Calculated properties

According to r2SCAN, La3Ni2Rh7 (R-3m) has an interband ε2 (0.5 eV) of 84, an interband ε2 (0.75 eV) of 67, an interband ε2 (1 eV) of 52, an interband ε2 (1.25 eV) of 50, an interband ε2 (1.5 eV) of 44 and an interband ε2 (2 eV) of 25.
At the r2SCAN level, K2NaLiCu4Se4 (C2/m) shows a volume of 21.1 Å³/atom.
According to r2SCAN+rVV10 with HSE06 band edges, BaMg2P2 (P-3m1) has a p type limit above valence band of 0.21 eV and a n type limit below conduction band of -0.88 eV.
According to r2SCAN+U+rVV10, KCdCo2Cl8 (P-1) has an electrons per atom (filled shells, Cl 3p) of 5.6 and a band centre from the valence band top (filled shells, Cl 3p) of -1.88 eV.
According to r2SCAN+rVV10, hexagonal NbSe2(0001)/hexagonal CdS(11-20), fit 2 has a shortest distance across of 3.23 Å and an interface dipole of -0.00902 eV.
According to r2SCAN+rVV10 with HSE06 band edges, F on Se's site in Mg3HgSe4 (Pmn21) (site 4b at 0.24 0.34 0.87, in the growth that favours it most) (remark: further charges may be stable) has a formation energy with Fermi level at valence band top (charge +1) of 0.15 eV and a formation energy with Fermi level at valence band top (charge -1) of 3.74 eV.
According to r2SCAN+rVV10, Ge3AsO4F3 (R3) (remark: doubtful) has a hole mass (harmonic mean over directions) of 2.033 m_e.
According to r2SCAN+rVV10, BiAlRuTe5 (Pnma) has a computed band gap of 0.74 eV.
According to r2SCAN, CeIn3 (Pm-3m) has a volume of 26.0 Å³/atom. As measured, it has a volume of 25.80 Å³/atom (diffraction).
According to r2SCAN, NbMoPt14 (P4/mmm) has an interband ε2 (0.5 eV) of 105, an interband ε2 (0.75 eV) of 91, an interband ε2 (1 eV) of 90, an interband ε2 (1.25 eV) of 71, an interband ε2 (1.5 eV) of 57 and an interband ε2 (2 eV) of 35.
At the r2SCAN+rVV10 level, 4H-NbSe2 (P-6m2) shows a formation energy of -1.01 eV/atom.
At the HSE06 level, CaAlAtO6 (P-31c) shows a computed band gap of 3.02 eV.
According to r2SCAN, HfTiZn2 (P4/mmm) has a width of hyperbolic range of 0.00 eV and a mean interband ε2 from 800 to 2500 nm of 34.
According to MS-B86bl, Ti2MoC (C2/m) has a density of states within about 0.2 eV of the Fermi level of 0.738 states/eV per atom and a mean Fermi velocity of 3.099 10⁵ m/s.
At the r2SCAN level, NiTi2S4 (Cm) shows a mean Bader charge (Ni) of 0.43 e, a mean Bader charge (Ti) of 1.77 e and a mean Bader charge (S) of -0.99 e.
According to HSE06, RbIn2AcBr6 (R3) has a computed band gap of 3.91 eV.
At the r2SCAN+rVV10 with HSE06 band edges level, Te on Cd's site in Cd4TeSe3 (R3m) (site 3a at 0 0 0.49, in the growth that favours it most) (remark: further charges may be stable) shows a formation energy with Fermi level in mid gap of 1.75 eV.
According to PBEsol, LaIrSbO6 (P312) (-4.5% biaxial strain in the (0001) plane) has a computed band gap of 0.00 eV.
At the r2SCAN level, Cu2PS4 (I-42m) shows a unscreened plasma energy of free electrons of 1.99 eV, a least unscreened plasma energy over polarisations of 1.76 eV, a lowest plasmon of 1.18 eV, a width of clear window above plasmon of 0.00 eV, a sunlight absorbed by an opaque piece of 78 % and a daylight through a 10 nm film of 88 %.
According to mTASK, gamma-InSe (R3m) (+2.4% biaxial strain in the (0001) plane) has a computed smallest direct gap of 1.184 eV. In experiments on unstrained InSe (rhombohedral, R3m), the smallest direct gap is 1.35 eV.
According to r2SCAN, Y4SnBi2 (I-42d) has a Curie temperature of 377 K, a mean field temperature of 467 K, a Curie Weiss temperature of 467 K and a magnon bandwidth of 725 meV.
At the r2SCAN+rVV10 with HSE06 band edges level, Cl on O's site in PrOBr (P4/nmm) (remark: further charges may be stable; 4f levels left out) shows a transition level above valence band (+1/0) of 5.08 eV and a transition level below conduction band (+1/0) of 0.45 eV.
At the r2SCAN level, HfCu6Ga6 (Immm) shows an electrons per atom (filled shells, Hf 5d) of 3.3, a band centre from the Fermi level (filled shells, Hf 5d) of -2.50 eV, an electrons per atom (filled shells, Cu 3d) of 9.7, a band centre from the Fermi level (filled shells, Cu 3d) of -3.73 eV, an electrons per atom (filled shells, Ga 4s) of 1.2 and a band centre from the Fermi level (filled shells, Ga 4s) of -6.91 eV.
At the r2SCAN+rVV10 level, monoclinic Ni3Sn4(001)/cubic AlAs(100) (remark: this method failed a lab check: work of separation) shows a work of separation of 1.28 J/m².
According to r2SCAN, the Mössbauer hyperfine parameters of 121Sb in stephanite (Ag5SbS4) has an isomer shift against InSb (Sb) of -3.64 mm/s, a quadrupole coupling (Sb) of 11.24 mm/s, a field gradient Vzz (Sb) of -25.6 ×10²¹ V/m² and a field gradient's asymmetry (Sb) of 0.11.
At the HSE06 level, Nb3Ta2Mo2 (R-3m) shows a computed band gap of 0.00 eV.
According to PBEsol+DMFT, YMnPdGe2 (I-4m2) (on the lattice of YMnNiGe2) has a largest lasting moment of a d shell in the paramagnet of 2.789 μB and a largest instantaneous moment of a d shell of 3.123 μB.
At the r2SCAN level, Ca3Ni2Zn4 (C2/m) shows a reflectance (450 nm) of 58 %, a reflectance (550 nm) of 62 %, a reflectance (633 nm) of 63 % and a reflectance (650 nm) of 64 %.
At the r2SCAN+U level, CdNiGa4O8 (R3m) shows an electron mass (in the ab plane) of 0.26 m_e and an electron mass (along c) of 0.25 m_e.
According to r2SCAN+rVV10, Pb3U2Se8 (C2/m) has an energy above hull of 111 meV/atom, a cohesive energy of 4.22 eV/atom, a density of 7.11 g/cm³ and a formation energy with spin-orbit coupling of -0.884 eV/atom.
According to r2SCAN, a (331)-oriented Rh2Ge surface (Fm-3m) has a surface energy of 1.78 J/m2.
At the r2SCAN level, ScAlTeO6 (P-31c) shows a mean Bader basin volume (Sc) of 8.7 Å³, a mean Bader basin volume (Al) of 3.1 Å³, a mean Bader basin volume (Te) of 8.2 Å³ and a mean Bader basin volume (O) of 12.9 Å³.